Computed values

1. N2SrZn2 (space group P-3m1): HSEsol theoretical bandgap energy 1.76 eV; vs measured: band gap = 1.6 eV (powder)
2. Bi2O7Ti2 (space group P212121): DD-r2SCANH with spin-orbit coupling theoretical bandgap energy 3.73 eV; vs measured: Bi2O7Ti2 (Fd-3m): band gap = 3.0 eV
3. Cs2ReI4Br2 (space group C2/m): DFT-HSE06 theoretical bandgap energy 2.23 eV
4. NiPt5 (space group Cmmm): DFT-HSE06 theoretical bandgap energy 0.00 eV
5. BBeF6Rb (space group Pm): DFT-HSE06 theoretical bandgap energy 9.12 eV
6. AlMo6Pt (space group Pm-3): r2SCAN+rVV10 theoretical bandgap energy 0.00 eV
7. Ho2Rb3Se6Tb (space group C2/m): DFT-HSE06 (remark: 4f levels left out) theoretical bandgap energy 2.71 eV
8. LiRhSe2 (space group P-3m1): DFT-r2SCAN theoretical bandgap energy 0.78 eV